With DFT-r2SCAN, we obtain for orthorhombic La3 Pd4 Zn4 (Immm, No. 71) a bulk elastic modulus of 86 GPa.
Calculations on tetragonal Re1 Ta4 (I4/m, No. 87) with DFT-r2SCAN yield a bulk elastic modulus of 233 GPa.
With DFT-r2SCAN, we obtain for Sc3Rh5B2 (P4/mbm) a bulk elastic modulus of 189 GPa.
Calculations on tetragonal Ce1 Co1 In5 (P4/mmm, No. 123) with AM05 yield a bulk elastic modulus of 78 GPa. As measured, it has a bulk modulus of 78.2 GPa (tetragonal HoCoGa5 type, powder, 295 K, high-pressure x-ray diffraction).
With DFT-r2SCAN, we obtain for monoclinic Cu1 Ir1 S4 (P2/m, No. 10) a bulk elastic modulus of 67 GPa.
With DFT-PBEsol, we obtain for rhombohedral B4 In1 N4 P1 (R3m, No. 160) a bulk elastic modulus of 224 GPa.
With DFT-r2SCAN, we obtain for ScHfZn2 (P4/mmm) a bulk elastic modulus of 101 GPa.
With r²SCAN+U, we obtain for monoclinic Mo1 O6 W1 (P21/c, No. 14) a bulk elastic modulus of 39 GPa.
Calculations on monoclinic Ca1 I1 O2 Pu1 (P21/m, No. 11) with DFT-r2SCAN yield a bulk elastic modulus of 43 GPa.
With DFT-PBEsol, we obtain for hexagonal B4 Hf1 Sc1 (P6/mmm, No. 191) (1:1 superlattice) a bulk elastic modulus of 228 GPa.
Calculations on tetragonal Ag1 Cs1 Na2 O2 (I4/mmm, No. 139) with DFT-PBEsol yield a bulk elastic modulus of 39 GPa.
With DFT-PBEsol, we obtain for tetragonal C1 Cu1 La2 Pt1 (P4/mmm, No. 123) a bulk elastic modulus of 97 GPa.
With DFT-r2SCAN, we obtain for orthorhombic Hf1 Ni1 Zn2 (Cmcm, No. 63) a bulk elastic modulus of 140 GPa.
Calculations on TlSe-type thallium indium sulfide with r²SCAN+rVV10 yield a bulk elastic modulus of 35 GPa.
Calculations on hexagonal Al4 Sn2 Sr3 (P-62m, No. 189) with DFT-r2SCAN yield a bulk elastic modulus of 45 GPa.
With DFT-r2SCAN, we obtain for Mg5Rh6Sb (Immm) a bulk elastic modulus of 140 GPa.
With DFT-r2SCAN, we obtain for orthorhombic Hf1 Ni3 Sc2 (Cmmm, No. 65) a bulk elastic modulus of 124 GPa.
With DFT-r2SCAN, we obtain for yttrium monoaluminate perovskite a bulk elastic modulus of 210 GPa. As measured, it has a bulk modulus of 192 GPa.
With r²SCAN+rVV10, we obtain for orthorhombic As6 Ca5 Sn2 (Pbam, No. 55) a bulk elastic modulus of 50 GPa.
Calculations on triclinic K2 Nb3 O11 Ta1 (P1, No. 1) with DFT-r2SCAN yield a bulk elastic modulus of 153 GPa.
Calculations on monoclinic C14H16MnN2O6 (P21/c, No. 14) with r²SCAN+rVV10 yield a bulk elastic modulus of 20 GPa.
With DFT-r2SCAN, we obtain for BaSrW2O8 (I-4m2) a bulk elastic modulus of 61 GPa.
Calculations on CaAu6Zn6 (Immm) with DFT-r2SCAN yield a bulk elastic modulus of 109 GPa.
Calculations on hexagonal Mo1 S3 Se1 W1 (P-6m2, No. 187) with r²SCAN+rVV10 yield a bulk elastic modulus of 57 GPa.
Calculations on BaIrSbO6 (P312) with DFT-PBEsol yield a bulk elastic modulus of 94 GPa.
With DFT-r2SCAN, we obtain for monoclinic B1 Ge1 Nd1 O5 (P21/c, No. 14) a bulk elastic modulus of 139 GPa.
With r²SCAN+rVV10, we obtain for monoclinic antimony telluride iodide (C2/m, No. 12) a bulk elastic modulus of 20 GPa.
With r²SCAN+U, we obtain for orthorhombic Ba2 Cl2 Co1 O6 Se2 (Pnnm, No. 58) a bulk elastic modulus of 54 GPa.
With r²SCAN+U, we obtain for weberite-type Ag2NiAlF7 a bulk elastic modulus of 88 GPa.
Calculations on tetragonal Cu1 Pd3 Si4 Sr2 (P-4m2, No. 115) with DFT-r2SCAN yield a bulk elastic modulus of 99 GPa.
Calculations on orthorhombic Al2 Mg1 Pt1 (Cmcm, No. 63) with DFT-r2SCAN yield a bulk elastic modulus of 106 GPa.
With DFT-PBEsol, we obtain for tetragonal Ag1 Ga2 Li1 Te4 (I-4, No. 82) a bulk elastic modulus of 38 GPa.